r²SCAN+SOC predicts that hole-type charge carriers in CsCl-type IrGa [Pm-3m] (remark: The undoped crystal's own electrons and holes change the coefficient by 10 μV/K or more up to 10²¹ per cm³ at 300 K, up to 10²¹ at 600 K and up to 10²¹ at 900 K, and the second set's often at heavier doping and lower temperature too. Those values, of which some even have their sign reversed, hang on the overlap, and on giving electrons and holes the same relaxation time) has a largest ratio of power factor to scattering time at 300 K of 0.0055 ×10¹⁰ W/(m K² s). r2SCAN gives tetragonal Ca5 In1 Sn4 [P4/mmm] a ΔE$_f$ of -0.7 eV per atom. r²SCAN and PBEsol+U gives FeON [I4/mmm] an ε(0) of 35. HSE03 gives tetragonal Hf1 Nb1 O4 [I-4m2] (8 GPa) a calculated bandgap energy of 0.0 eV. HISS gives quaternary Heusler MnCoNiSn [F-43m] (+0.5% biaxial strain in the (001) plane) a magnetic moment per atom of 1.5 μ_B/atom. In the lab, unstrained MnCoNiSn (F-43m) shows a saturation moment per atom of 1.2 μB (5 K, magnetisation isotherm to 50 kOe). HSE06 predicts that C16H20Cl2CuN4O10 [P-1] has a calculated minimum vertical gap between the valence and conduction bands of 4.00 eV. r2SCAN gives cubic H6 Ni1 Rb3 [Fm-3m] an atomic volume of 16 Å³/atom. r²SCAN+rVV10 gives rhombohedral S8 Sn3 Te1 [R-3m] an electron effective mass m$_n$* (density of states) of 0.71 m0, an effective density of states in the conduction band at 300 K of 1.5e+19 per cm³, a spacing of the two lowest CBs of 0.00 eV, a hole mass of 0.87 m0, a density of states effective mass of holes of 3.7 m0 and an effective density of states for holes at T = 300 K of 1.8e+20 per cm³. AM05 predicts that monoclinic Bi2 Rb1 S4 Tl1 [C2] has an effective mass of electrons of 0.40 m0. optB86b-vdW predicts that Ga3AsSe3Te3 [R3m] has a calculated bandgap energy of 0.0 eV. r2SCAN gives monoclinic Ba3 O13 V4 [C2/c] a calculated minimum vertical gap between the valence and conduction bands of 3.43 eV. r²SCAN+rVV10 predicts that a (100) slab of half-Heusler titanium cobalt antimonide (spin-restricted) has a surface formation energy of 2.4 J/m^2. r2SCAN gives tetragonal Ca1 Cu1 F1 S1 [P4/nmm] a bulk modulus K of 83 GPa. the Boltzmann equation for a metal (r²SCAN, scaled by Ziman's formula, with PBEsol's spin-orbit correction) predicts that monoclinic Cd1 Li8 Tl3 [Cm] has a r2SCAN Ziman electron-phonon resistivity at 77 K, SOC-corrected where applicable of 5.50 μΩ·cm. r2SCAN predicts that orthorhombic In6 Mg2 Sr1 [Immm] has a density of states at the Fermi level of 0.32 per eV per atom. r2SCAN gives orthorhombic B4 Mo1 Ti3 W2 [Amm2] a ΔE$_f$ of -0.7 eV per atom. r²SCAN+U predicts that a neutral molybdenum vacancy ($\mathrm{V_{Mo}}$) in orthorhombic Mo1 O4 Ta1 [Cmmm] (Mo-rich limit) has a defect formation enthalpy ΔH$_f$ of 3.6 eV. r²SCAN+U+rVV10 shifted to the HSE06 gap gives trigonal Ag1 Br6 K1 Mn1 [P312] a n$_∞$ of 2.81, an ε$_∞$ of 7.88, a real part of the complex refractive index at 589 nm of 1.75, a long-wavelength birefringence of 0.620, a birefringence value (Δn) at λ = 589 nm of 0.409 and a direct absorption onset at α = 1 μm⁻¹ of 0.72 eV. r2SCAN gives orthorhombic Ba3 In2 Mo1 O9 [Immm] a ΔE$_f$ of -2.5 eV per atom. r2SCAN gives tetragonal Fe1 Ir8 [I4/mmm] (remark: metallic, and in good metals electrons carry most of the heat) a K/G of 1.68, a longitudinal speed of sound of 5.42 km/s, a transverse elastic wave velocity v$_t$ of 3.12 km/s, a Debye velocity of 3.46 km/s, a θ$_D$ of 428 K and a minimum phonon thermal conductivity of 1.1 W/m-K. r2SCAN predicts that orthorhombic Ca1 Cu1 Ga1 Sr1 [Amm2] has a plasma frequency of 3.83 eV, an rms Fermi velocity ⟨v_F²⟩^(1/2) of 4.72 ×10⁵ m/s, a ρ·λ of 17.2 ×10⁻¹⁶ Ω m², a plasma frequency along the direction where it is lowest of 2.04 eV, a largest intraband plasma frequency of 5.53 eV and a figure of merit ρλ along the optimal transport axis of 9.19 ×10⁻¹⁶ Ω m². r²SCAN+rVV10 predicts that K2InAsCl6 [R3] has an electron effective mass m$_n$* (density of states) of 1.4 m0, an effective density of states in the conduction band at 300 K of 4.1e+19 per cm³, a spacing of the two lowest CBs of 0.00 eV, a hole mass of 0.20 m0, a density of states effective mass of holes of 0.19 m0 and an effective density of states for holes at T = 300 K of 2e+18 per cm³. r2SCAN predicts that BaCu2O2 [I41/amd] has a root-mean-square displacement of Ba along one axis at 298 K of 0.105 Å, a root-mean-square displacement of Cu along one axis at 298 K of 0.124 Å and a root-mean-square displacement of O along one axis at 298 K of 0.121 Å. r²SCAN+rVV10 predicts that a (11-1) slab of triclinic Se1 Te1 [P1] (terminated by a half-occupied layer of Se, with Se and Te beneath and, on the other side, terminated by a half-occupied layer of Se, with Te, Te, Se and Te beneath) has a surface energy γ̄ (mean of top and bottom surfaces) of 0.29 J/m^2 and an average isotropic surface stress (positive = tensile) of 0.3 N/m.